DFT results

Crystal	Space group	System	Theory	Result	measured
calcium iron cobalt boride CaFeCoB2	I-4m2	-	DFT (r2SCAN)	stiffness coefficient c11 273 GPa; stiffness coefficient c12 56.4 GPa; stiffness coefficient c13 40.9 GPa; stiffness coefficient c33 149 GPa; stiffness coefficient c44 42.8 GPa; stiffness coefficient c66 92.1 GPa	-
RbPCl3F	P1	-	DFT (PBEsol)	formation enthalpy -1.49 eV per atom	-
Ruddlesden-Popper Sr2TiO4	I4/mmm	-	DSH	calculated bandgap energy 4.75 eV	band gap 3.52 eV (powder, 295 K, diffuse reflectance)
calcium zinc oxide CaZn7O8	P3m1	-	DFT (r2SCAN)	shear modulus 35.6 GPa; E 98.2 GPa; Poisson ratio (ν) 0.38; volumetric mass density 5.24 g/cm^3; bulk modulus of elasticity 136 GPa; universal anisotropy 0.04	-
UPdGa5 intermetallic	P4/mmm	-	DFT (r2SCAN)	DOS at EF with SOC 0.43 per eV per atom	-
BaLaMg4Pt2 intermetallic	Amm2	-	DFT (r2SCAN)	absolute value of the nuclear quadrupole coupling constant of lanthanum 48.9 MHz; highest NQR transition frequency for La 10.4 MHz	-
FePd intermetallic	Pmma	-	DFT (r2SCAN)	Fermi-level DOS projected onto Fe 3d orbitals (per eV per Fe atom) 0.78; Fermi-level DOS projected onto Pd 4d orbitals (per eV per Pd atom) 0.18	-
Hf2Al	Cmcm	-	DFT (PBEsol)	formation enthalpy -0.25 eV per atom	-
ordered AlAs0.4Sb0.6	R-3m	(11-20) biaxial strain, ε∥ = -3%, ε⊥ = 0	DFT (PBEsol)	wavenumber of the lowest-lying optical phonon at the Brillouin zone centre (negative if imaginary) 54.43 cm^-1	-
strontium yttrium oxide SrY2O4	Cmcm	-	hybrid DFT (HSE06)	high-frequency dielectric constant 3.64; n 1.91; birefringence Δn 0.065; sub-bandgap reflectance 0.097; clamped-ion polarisability 11.6 Å³ per formula unit	-
Ag3PoF7	Cm	-	DFT (r2SCAN)	bandgap (r2SCAN, SOC not included) 2.60 eV	-
wolframite-type GaTaO4	P2/c	point defect O(i)	hybrid DFT (HSE06)	(2+/+) defect level above the top of the valence band 0.93 eV; (2+/+) defect level below the bottom of the conduction band 4.26 eV; (+/0) defect level above the top of the valence band 1.22 eV; (+/0) defect level below the bottom of the conduction band 3.97 eV; (0/2-) defect level above the top of the valence band 3.11 eV; (0/2-) defect level below the bottom of the conduction band 2.07 eV	-
Os2TaAl intermetallic	Fm-3m	-	DFT (r2SCAN)	average volume per atom 14.8 A^3/atom	-
niobium iridium indium antimonide Nb2Ir2InSb	I-42d	-	HSE06 + SOC	undoped a-axis Seebeck coefficient at 600 K -30 μV/K; undoped a-axis Seebeck coefficient at 900 K -81 μV/K; Sc (undoped, 600 K) -494 μV/K; Sc (undoped, 900 K) -380 μV/K	-
titanium sulfide TiS3	P21/m	temp. 600 K	r2SCAN+rVV10	100 × F_cubic/F_harmonic at classical thermal displacements 24; percentage contribution of four-phonon processes to the scattering of heat-carrying phonons 17; coherence contribution to lattice thermal conductivity in percent 7	-
palladium gold germanide PdAu2Ge4	P2/m	-	DFT (r2SCAN)	Pd 4d orbital occupancy per atom 9.2; band center ε_4d − EF of occupied Pd states -3.81 eV; Au 5d orbital occupancy per atom 9.6; band center ε_5d − EF of occupied Au states -5.14 eV; Ge 4s orbital occupancy per atom 1.6; band center ε_4s − EF of occupied Ge states -8.22 eV	-